Simulation summary

Q: What does r2SCAN give for tetragonal AuSn (space group I4/mmm, #139)?
A: The atomic volume is 23.0 Å³/atom.
Experiment gives AuSn (P63/mmc) a volume of 22.35 Å³/atom (diffraction).

Task: estimate the r2SCAN result for monoclinic Cs3PO3S (space group P21/m, #11).
Answer: Pugh's ratio B/G 1.99, longitudinal sound velocity vL 3.20 km s⁻¹, S-wave velocity VS 1.76 km s⁻¹, mean sound velocity vm 1.96 km s⁻¹, Debye temperature 200 K and κph,min 0.44 W m-1 K-1